Simulation summary

formula	space group	case	functional	remark	result	experiment
FeLa₄OS₆	Cm	-	DFT (r2SCAN)	-	mh* along b 8.1 mₑ; mh* at 17° from [101] 17 mₑ; mh* at 27° from [10−1] 44 mₑ	-
GaKOTe	Pmm2	-	DFT (r2SCAN)	-	volume per atom 25.7 Å³ per atom	-
Co₄CaO₈	C2/m	-	r²SCAN+U	-	Néel temperature 27 K; magnetic transition temperature (MFA) 137 K; TCW -72 K; energy width of the spin-wave spectrum 64 meV; maximum magnon velocity 12 km s⁻¹; lowest magnon velocity 6.1 km s⁻¹	-
Ta4NbRh5	P4/mmm	-	DFT (r2SCAN)	-	Im ε_inter at ħω = 0.5 eV 41; Im ε_inter at ħω = 0.75 eV 25; Im ε_inter at ħω = 1 eV 19; Im ε_inter at ħω = 1.25 eV 17; Im ε_inter at ħω = 1.5 eV 16; Im ε_inter at ħω = 2 eV 29	-
ZnCd₂Se₃	Imm2	-	r²SCAN+rVV10 and r²SCAN	-	position of the strongest infrared absorption band 173 cm-1; infrared intensity IIR of the strongest IR-active phonon 259 km/mol; IR intensity summed over all modes 983 km/mol; highest polar LO phonon frequency 233 cm-1	-
Fe₂MnMo	F-43m	-	DFT (r2SCAN)	-	occupation n_4d per Mo atom 5.4; Mo 4d-band center vs. EF (occupied states) -3.06 eV; occupation n_3d per Mn atom 5.8; Mn 3d-band center vs. EF (occupied states) -2.07 eV; occupation n_3d per Fe atom 6.7; Fe 3d-band center vs. EF (occupied states) -2.51 eV	-
CdNaRb₂F₆	Fm-3m	-	DFT (r2SCAN)	-	400–700 nm absorption cross section per volume of a sphere in water in the small-particle limit 13 μm²/μm³; 700–1350 nm absorption cross section per volume of a sphere in water in the small-particle limit 7.9 μm²/μm³	-
Ge₃S₂I₂	C2/m	-	HISS+SOC	-	calculated band gap Eg 1.54 eV	-
C15 Fe₂Pr	Fd-3m	-	DFT (r2SCAN)	-	theoretical density 7.82 g cm⁻³	-
GaMnCuO₄	P4₁22	-	r²SCAN with spin–orbit coupling	-	copper orbital moment m_orb for S ∥ c 0.026 Bohr magnetons; manganese orbital moment m_orb for S ∥ c -0.014 Bohr magnetons; orbital magnetic moment of copper with spins along the a axis 0.028 Bohr magnetons; orbital magnetic moment of manganese with spins along the a axis -0.015 Bohr magnetons	-
ScFeNiAl	F-43m	-	DFT (r2SCAN)	-	mean net atomic charge of Sc from Bader analysis 1.45 e; mean net atomic charge of Fe from Bader analysis -1.02 e; mean net atomic charge of Ni from Bader analysis -1.41 e; mean net atomic charge of Al from Bader analysis 0.98 e	-
InBiO₃	Pna2₁	ε_biax = +1% in the (010) plane	DFT (r2SCAN)	without LO-TO splitting	ω_max(Γ) 588 cm-1	-
GaBi₂SbTe₆	Cm	-	vdW-DF2	doubtful: the cells may differ in a second way, such as a distortion that only some of them made, so their differences needn't come from the stated change	calculated band gap Eg 0.25 eV	-
ZnAu2(CN)8·8H2O	P-1	holes	r²SCAN with spin–orbit coupling	The holes are so heavy that they may hop rather than move in bands, which the calculation assumes	Seebeck coefficient at 600 K and a carrier concentration of 1e+18 cm⁻³ 715 μV/K; Seebeck coefficient at 600 K and a carrier concentration of 1e+19 cm⁻³ 516 μV/K; Seebeck coefficient at 600 K and a carrier concentration of 1e+20 cm⁻³ 316 μV/K; Seebeck coefficient at 600 K and a carrier concentration of 1e+21 cm⁻³ 95 μV/K	-
PdCu₂AgCl₆	P-1	-	r²SCAN+U+rVV10	-	volume per atom 20.6 Å³ per atom	-
SrMn2Co2Al2Ge2	P4mm	-	DFT (r2SCAN)	the magnetic order is undecided	net magnetization 0.00 μB/atom	-
CrNbO4	P2/c	-	r²SCAN+U	-	E above hull 0.0 meV atom⁻¹; theoretical density 5.42 g cm⁻³	-
Zr12Zn3Al	P4/mmm	-	DFT (r2SCAN)	-	unscreened plasma frequency 3.15 eV; square root of the mean-square Fermi velocity 3.06 ×10⁵ m/s; electrical resistivity times electron MFP 16.3 ×10⁻¹⁶ Ω m²; lowest plasma frequency ωp 3.11 eV; maximum Drude plasma frequency 3.23 eV; best-axis ρλ 16.1 ×10⁻¹⁶ Ω m²	-
CuIrRhZr	Pmmm	-	DFT (r2SCAN)	-	mean net atomic charge of Zr from Bader analysis 1.76 e; mean net atomic charge of Rh from Bader analysis -0.67 e; mean net atomic charge of Ir from Bader analysis -1.05 e; mean net atomic charge of Cu from Bader analysis -0.03 e	-
In₄ZnAu₃La₂	P-4m2	-	DFT (r2SCAN)	-	400–700 nm absorption cross section per volume of a sphere in water in the small-particle limit 18 μm²/μm³; 700–1350 nm absorption cross section per volume of a sphere in water in the small-particle limit 6.5 μm²/μm³	-
Co₅RuTa₂	Cmmm	-	DFT (r2SCAN)	-	D(E) averaged from about 0.4 eV below to about 0.4 eV above EF 0.921 states/eV per atom	-
orthorhombic GeS	-	(1 0 1) surface plane, terminated by half a layer of Ge over Ge and S, from the bulk band edges	r²SCAN+rVV10	-	CBM depth below vacuum 3.84 eV	GeS (Pnma): surface electron affinity = 4.11 eV (photoemission ionisation energy minus band gap)
Ti₂N	P-3m1	spin-unpolarized	r²SCAN+rVV10	-	theoretical density 4.95 g cm⁻³; E_coh 6.34 eV/atom; D(EF) 1.138 per eV per atom	Ti2N (P42/mnm): density = 4.913 g/cm³ (X-ray density)
V₂ZnO₂F₈	P-1	electron carriers	r²SCAN with spin–orbit coupling	The electrons are so heavy that they may hop rather than move in bands, which the calculation assumes	maximum PF/τ at 300 K 7.8 ×10¹⁰ W/(m K² s); maximum PF/τ at 600 K 6.6 ×10¹⁰ W/(m K² s); maximum PF/τ at 900 K 5.0 ×10¹⁰ W/(m K² s)	-